Values from experiment

composition	formation enthalpy (measured) [kJ/mol]
BaSO4 (Pnma)	-1460